Calculated properties

When monoclinic Na2SmBiS4 (P2/m) is calculated with DFT-r2SCAN, the density-of-states mass of conduction electrons is 0.90 m_0, the effective conduction band density of states (300 K) is 2.2e+19 cm⁻³, the energy of the next conduction band above the lowest one is 0.25 eV, the mh* is 0.61 m_0, the hole DOS mass mdh is 0.81 m_0 and the effective density of states for holes at T = 300 K is 1.8e+19 cm⁻³.

When AlPO4 (Cmcm) is calculated with DFT-HSE06, the calculated energy band gap is 7.29 eV. As measured, AlPO4 (phase not stated) has an optical gap of 8.1 eV.

When tetragonal K3O4F (I4/mmm) is calculated with SevenNet-0 (machine-learned potential), the formation energy from the elements is -1.35 eV atom⁻¹.

We ran DFT-r2SCAN on hexagonal BaCo2Ga3Al6 (P6/mmm) and found that its average volume per atom is 17.7 Å^3/atom.

We ran DFT-r2SCAN on orthorhombic Sc2ZrCu3Al3 (Amm2) and found that its Zr quadrupolar coupling magnitude is 18.1 MHz and its highest Zr NQR frequency is 4.99 MHz.

We ran DFT-r2SCAN on monoclinic TlBiO2 (C2/c) and found that its formation energy from the elements is -1.05 eV atom⁻¹.

When trigonal HgCrSbCl6 (P312) is calculated with r2SCAN+U+rVV10, the average Bader volume per Hg atom is 44.9 Å³, the average Bader volume per Cr atom is 9.2 Å³, the average Bader volume per Sb atom is 18.7 Å³ and the average Bader volume per Cl atom is 30.1 Å³.

We ran DFT-r2SCAN on tetragonal La4Co (I41/amd) and found that its mean Bader effective charge QB of La is 0.41 e and its mean Bader effective charge QB of Co is -1.65 e.

When YNiO3 (Pnma) (j: 0.3, double counting: following, bands: pbesol, kelvin: 600) is calculated with PBEsol+DMFT at 600 K with J = 0.3 eV, the magnetic-ion PDOS normalized to the total DOS at the poorer DMFT gap edge (0 when the gap is absent or determined by a wide band) is 0.00 %.

When tetragonal zinc phosphide is calculated with DFT-r2SCAN, the formation energy from the elements is -0.28 eV atom⁻¹. Measurements on it find a formation enthalpy of -160 kJ/mol (298 K, thermochemical tables).

When tetragonal Ag6CrSiO8 (I41/amd) is calculated with HSE06 with spin–orbit coupling, the undoped Seebeck coefficient at 600 K is -286 uV/K and the undoped Seebeck coefficient at 900 K is -239 uV/K.

When rutile MnF2 (P42/mnm) (on the r2SCAN+U structure) is calculated with r2SCAN+U with independent particles and G0W0's gap, where absorption reaches 1 per μm, the calculated Eg,opt is 6.80 eV. Experimentally, it has a band gap of 9.0 eV (rutile).

When electrons in YSc(BO3)2 (R-3) is calculated with HSE06 with spin–orbit coupling, the peak thermoelectric power factor per relaxation time at 300 K is 14 ×10¹⁰ W/(m K² s), the peak thermoelectric power factor per relaxation time at 600 K is 30 ×10¹⁰ W/(m K² s) and the peak thermoelectric power factor per relaxation time at 900 K is 37 ×10¹⁰ W/(m K² s).

When Ga_Si at the Y3Si5(0001)/Si(111) interface (1.3×10¹⁴ atoms/cm²) is calculated with DFT-HSE06 (remark: a nearly equal site gives another shift; an idealized interface; the same calculation in r2SCAN failed its lab check), the change in n-type Schottky barrier height (doped − undoped) is 0.27 eV.

When trigonal Rb3MgCd2F9 (P-3m1) is calculated with DFT-r2SCAN, the density-of-states mass of conduction electrons is 0.51 m_0, the effective conduction band density of states (300 K) is 9.1e+18 cm⁻³, the energy of the next conduction band above the lowest one is 2.51 eV, the mh* is 5.5 m_0, the hole DOS mass mdh is 17 m_0 and the effective density of states for holes at T = 300 K is 1.8e+21 cm⁻³.

We ran DFT-PBEsol on cubic Mg6ZrO8 (Fm-3m) and found that its static k value is 12.5.

We ran r2SCAN+rVV10 with HSE06 band edges on the rhombohedral MoS2(0001)/La2Pd2O5(110) interface and found that its valence band offset Ev(MoS2) − Ev(La2Pd2O5) is 0.24 eV and its conduction band offset Ec(MoS2) − Ec(La2Pd2O5) is -1.21 eV.

We ran r2SCAN+rVV10 with HSE06 band edges on the ZrSe3(001)/ScNiSb(110) interface and found that its valence band offset Ev(ZrSe3) − Ev(ScNiSb) is -0.86 eV and its conduction band offset Ec(ZrSe3) − Ec(ScNiSb) is -0.28 eV.

When orthorhombic La3ZrN4 (Cmmm) is calculated with DFT-r2SCAN, the interband ε2 at 3 eV is 4.4 and the interband ε2 at 5 eV is 5.8.

We ran DFT-r2SCAN on Mg3Rh2H12 (Pn-3) (remark: the crystal is unstable) and found that its reaction energy for H2 evolution is 0.28 eV per molecule.

We ran DFT-r2SCAN on cubic ScMgRh4 (F-43m) and found that its dip position in the reflection spectrum is 410 nm and its minimum reflectance of the dip is 56 %.

When tetragonal lanthanum oxytelluride (La2O2Te) (I4/mmm) (at 600 kelvin) is calculated with DFT-r2SCAN, the third- to second-order force ratio F3/F2 in percent at classical thermal displacements is 20, the Γ_4ph as a percentage of Γ_total for heat-carrying phonons is 20 and the percent of lattice heat conduction due to interband phonon tunneling is 4.

We ran r2SCAN+rVV10 shifted to the HSE06 gap on monoclinic KGaI4 (P21/c) and found that its index of refraction at 589 nm along a principal axis tilted 24° from a is 2.01, its 589 nm refractive index for polarization 17° off the c-axis is 2.03 and its b-axis refractive index at 589 nm is 2.04.

We ran DFT-r2SCAN on tetragonal YPdGa5 (P4/mmm) and found that its reflectance at 450 nm is 63 %, its reflectance at 550 nm is 64 %, its reflectance at 633 nm is 61 % and its reflectance at 650 nm is 60 %.